| crystal | symmetry | system | experiment | method | remark | result |
|---|---|---|---|---|---|---|
| GaOF | #14 | - | - | r²SCAN shifted to the HSE06 gap | - | photon energy hν at the 1 per micron onset of direct absorption 5.12 eV; computed onset energy in excess of the band gap Eg 0.17 eV; photon energy hν at the 10 per micron onset of direct absorption 6.26 eV; absorption coefficient at 589 nm from direct transitions 0.00 per μm; limiting efficiency of a 0.5-micrometre-thick solar cell based on the direct absorption spectrum 0.0 % |
| WHCl6 | #2 | - | - | r²SCAN+U+rVV10 | - | size of the spin moment per tungsten atom with spin-orbit interaction included 0.59 μ_B |
| Mo3Co2NiSi3 | #156 | - | - | hybrid DFT (HSE06) | - | DOS within ~0.2 eV of EF 0.434 states/eV per atom; elastic stiffness constant C11 262.1 GPa; elastic stiffness constant C12 211.0 GPa; elastic stiffness constant C13 165.2 GPa; elastic stiffness constant C33 321.7 GPa; elastic stiffness constant C44 23.20 GPa |
| Ti3In | #221 | - | - | HISS | - | computed band gap 0.00 eV |
| ZnCrIrO6 | #102 | - | - | DFT (r2SCAN) | - | number of 2p electrons per oxygen atom in filled states 4.9; centroid of the occupied O 2p PDOS (EF = 0) -3.97 eV |
| amorphous Ge10P5Se78Te7 | - | - | - | r²SCAN+rVV10 | a learned potential made the glass | dens. 4.297 g cm⁻³; elastic modulus 14.187 GPa; mean coordination number (MCN) 2.284; average bond distance 2.388 Å; energy of formation ΔEf -0.009 eV/atom |
| CdAlSbSe | R3m | electrons | - | HSE06+SOC | - | S at carrier concentration 1e+18 cm⁻³ and T = 900 K -389 μV/K; S at carrier concentration 1e+19 cm⁻³ and T = 900 K -203 μV/K; S at carrier concentration 1e+20 cm⁻³ and T = 900 K -72 μV/K |
| VAu2 | Cmcm | -1.5% uniaxial strain along [100] | unstrained VAu2 (Cmcm): volume 15.93 Å³/atom (diffraction) | PET-OMat-S (machine-learned potential) | doubtful | atomic volume 16.7 Å3/atom |
| Tl2Ca3I8 | #166 | - | - | r²SCAN+rVV10 | - | net magnetic moment μ 0.00 μB per atom |
| GeP2 (germanium diphosphide) | #205 | under an applied pressure of 4 GPa | - | hybrid DFT (HSE06) | - | computed band gap 0.00 eV |
| Zr6RhSn | Pm-3 | Cu substituting for Rh, 1 in 4 | - | r²SCAN+SOC | - | DOS within ~0.4 eV of EF 1.012 states/eV per atom |
| I-42d AgGaTe2(103) on P63/mmc MoSe2(0001) | - | - | - | r²SCAN+rVV10 | - | work of separation W_sep 0.23 J/m²; closest atomic contact across the interface 2.87 Å; interfacial dipole 0.24 eV |
| Zr3NiPd3As4 | Pm | - | - | DFT (r2SCAN) | - | formation energy -0.90 eV/atom |
| Ca2TaO4 | I4/mmm | - | - | SCAN+rVV10 | - | computed band gap 0.00 eV |
| amorphous Sb38As22Te40 | - | - | - | r²SCAN+rVV10 | a learned potential made the glass | mass density ρm 5.81 g cm⁻³ |
| CaSi3 | #139 | - | - | DFT (r2SCAN) | - | phonon energy at which the cumulative resistivity at 77 K reaches 50% of its total 18 meV |
| In2Ga2PSb3 | #166 | neutral In_{i} defect, 32-atom cell, μi = μi(pure element) | - | r²SCAN+SOC | doubtful: it includes the strain energy of another functional's geometry | defect formation enthalpy ΔHf 0.67 eV |
| CsMnPuS3 | #63 | - | - | r²SCAN+rVV10 | - | mean Bader basin volume V_Bader of Cs 37.5 Å3; mean Bader basin volume V_Bader of Mn 13.3 Å3; mean Bader basin volume V_Bader of Pu 20.1 Å3; mean Bader basin volume V_Bader of S 32.4 Å3 |
| α-Al(100) covered by orthorhombic Nb5B6(010) | - | - | - | r²SCAN+rVV10 | - | work of separation W_sep 3.97 J/m²; closest atomic contact across the interface 2.60 Å; Φ(film) − Φ(substrate) -0.0842 eV |
| Cu3AsSe2S2 | #5 | - | - | DFT (r2SCAN) | - | shear elastic modulus 30.6 GPa; Young's modulus E 80.7 GPa; transverse contraction ratio 0.32; crystallographic density Dx 5.14 g cm⁻³; bulk modulus −V(∂P/∂V) 74.0 GPa; universal elastic anisotropy (AU) 0.80 |
| LaRh3GeB | Cmcm | - | - | DFT (r2SCAN) | - | plasma frequency 2.53 eV; Fermi velocity vF (rms) 3.83 ×10⁵ m/s; ρλ 30.5 ×10⁻¹⁶ Ω m²; plasma frequency along the direction where it is lowest 2.08 eV; maximum plasma frequency 2.78 eV; ρλ along the most favorable axis 25.1 ×10⁻¹⁶ Ω m² |
| KSrBAs2O8 | Cc | (010) surface | - | DFT (r2SCAN) | - | surface formation energy 0.79 J/m² |
| Zr4NbC5 | #139 | - | - | DFT (r2SCAN) | - | one-dimensional rms displacement of Zr atoms at 298 K 0.048 Å; one-dimensional rms displacement of Nb atoms at 298 K 0.064 Å; one-dimensional rms displacement of C atoms at 298 K 0.060 Å |
| crystalline Ti3NbN4 on amorphous Al2O3 with 7 O/nm² between them | - | - | - | r²SCAN with HSE06 band edges | a learned potential made the glass; doubtful | p-type barrier height 2.379 eV |
| AgHg3F7 | #12 | - | - | DFT (r2SCAN) | - | shortest Hg–F bond length 2.21 Å; shortest Ag–F bond length 2.31 Å |
| SrMgOsO6 | #149 | - | - | DFT (r2SCAN) | - | magnitude of e²qQ/h at the Mg site 0.452 MHz; max. NQR freq. (Mg) 0.136 MHz; Vzz at the O nucleus -4.98 ×10²¹ V/m²; EFG asymmetry (O) 0.71; magnitude of e²qQ/h at the O site 3.08 MHz; max. NQR freq. (O) 0.856 MHz |
| Y2RuIrGa | #44 | - | - | DFT (r2SCAN) | - | unscreened intraband plasma energy 3.66 eV; minimum principal-axis bare plasma energy ħω_p,min 2.95 eV; lowest bulk plasmon energy 12.78 eV; fraction of incident sunlight absorbed by an opaque specimen 45 %; visible light transmittance of a 10 nm film 31 %; spectral width of the indefinite-permittivity range 0.00 eV |
| Ba2CuAu3Sn4 | #115 | - | - | DFT (r2SCAN) | - | real part of the dielectric function at 633 nm -3.0; imaginary part of the dielectric function at 633 nm 12 |
| HgGeF6 | #148 | - | - | DFT (r2SCAN) | - | bulk modulus 28 GPa |
| Sc3Pd3Zn2 | P63/mcm | - | - | DFT (r2SCAN) | - | DOS at the Fermi level 0.83 per eV per atom |
| Na3LiZn2H8 | #164 | - | - | r²SCAN+SOC | - | spin splitting ΔEVB 0.00 meV; valence-band spin-splitting constant 0.00 eV Å; CB spin splitting 0.00 meV; linear spin-splitting coefficient of the conduction band 0.00 eV Å |
| GeAsTe | #52 | 300 K | - | r²SCAN+rVV10 | - | median mean free path of heat-carrying phonons 38 nm; median speed of heat-carrying phonons 1.5 km/s; median relaxation time of heat-carrying phonons 24 ps |